Simulation summary

1. crystalline Ti3Pt/amorphous Al2O3 interface, interfacial oxygen 2 nm⁻²: r2SCAN (remark: a learned potential made the glass) metal work function after separation from the dielectric 3.962 eV, unrelaxed W_sep 3.662 J/m²
2. monoclinic CoSO4·H2O (space group C2/c, monoclinic): r2SCAN+U modulus of rigidity 28.8 GPa, Young's modulus 74.6 GPa, lateral contraction ratio ν 0.30, density 3.24 g cm⁻³, bulk modulus B 55.9 GPa, universal anisotropy 1.0 [observed: density = 3.13 g/cm³ (given as specific gravity), bulk modulus = 53 GPa (single crystal, 295 K, single-crystal XRD in a diamond anvil cell)]
3. monoclinic ordered MoTe1.75Se0.25 (space group Cm, monoclinic): r2SCAN+rVV10 hole effective mass m_h* harmonically averaged over directions 1.582 mₑ
4. monoclinic PZO (space group P21/c, monoclinic), substitutional phosphorus impurity at the oxygen site (P_O) (next to 3 Zr), 1/24 substitution: PBE0-1/3 (remark: doubtful) theoretical largest energy gap near the Fermi level 2.595 eV
5. CoAl3O6 (space group Pc): r2SCAN formation energy -2.79 eV/atom
6. Na2MgCdCl6 (space group R3): r2SCAN V/N 23.4 Å³/atom
7. trigonal Hf2(CN2)N2 (space group P-3m1, trigonal), hafnium self-interstitial (Hf_i): r2SCAN with HSE06 band edges ε(-2/-1) − E_v 3.08 eV, E_c − ε(-2/-1) 0.47 eV, ε(-3/-2) − E_v 3.47 eV, E_c − ε(-3/-2) 0.07 eV
8. CdO (100)/Ca2Ta2O7 (100) heterointerface: r2SCAN+rVV10 with HSE06 band edges valence band offset (CdO relative to Ca2Ta2O7) -0.17 eV, conduction band offset (CdO relative to Ca2Ta2O7) -3.00 eV
9. monoclinic YIn3S6 (space group P21/m, monoclinic), substitutional nitrogen impurity at the sulfur site (N_S), 2e position (0.96, 0.25, 0.1), grown under conditions most conducive to this defect: r2SCAN with HSE06 band edges formation energy E_f of the defect with charge +3 for a Fermi level at the top of the valence band 0.97 eV, formation energy E_f of the defect with charge +2 for a Fermi level at the top of the valence band 1.12 eV, formation energy E_f of the defect with charge +1 for a Fermi level at the top of the valence band 1.73 eV, formation energy E_f of the defect with charge 0 for a Fermi level at the top of the valence band 3.65 eV, formation energy E_f of the defect with charge -1 for a Fermi level at the top of the valence band 3.75 eV
10. Rh2WO6 (space group P42/mnm), holes: r2SCAN + SOC (remark: The undoped crystal's own electrons and holes change the coefficient by 10 μV/K or more up to 10²⁰ per cm³ at 300 K, up to 10²¹ at 600 K and up to 10²¹ at 900 K, and the second set's often at heavier doping and lower temperature too. Those values, of which some even have their sign reversed, hang on the gap, and on giving electrons and holes the same relaxation time. r2SCAN usually makes a gap too narrow. HSE06 gives these bands a gap of 1.21 eV) maximum S²σ/τ at 300 K 24 ×10¹⁰ W/(m K² s), maximum S²σ/τ at 600 K 27 ×10¹⁰ W/(m K² s), maximum S²σ/τ at 900 K 11 ×10¹⁰ W/(m K² s)
11. monoclinic Cu3SbS2 (space group C2/m, monoclinic): r2SCAN EFG V_zz (Sb) 38.7 ×10²¹ V/m², η of the EFG at Sb 0.74, magnitude of C_Q(Sb) 508 MHz, highest zero-field quadrupole resonance frequency of the Sb nuclei 140 MHz
12. Hg3BeTe4 (space group P-43m): r2SCAN+rVV10 highest AO figure of merit for longitudinal acoustic waves 151.58 10⁻¹⁵ s³/kg, Brillouin figure (n⁷p²/ρv)_max 1343.3 10⁻⁹ m² s/kg, pressure coefficient of the mean refractive index -34.71 10⁻³ per GPa, maximum stress-optic constant C 47.5 per TPa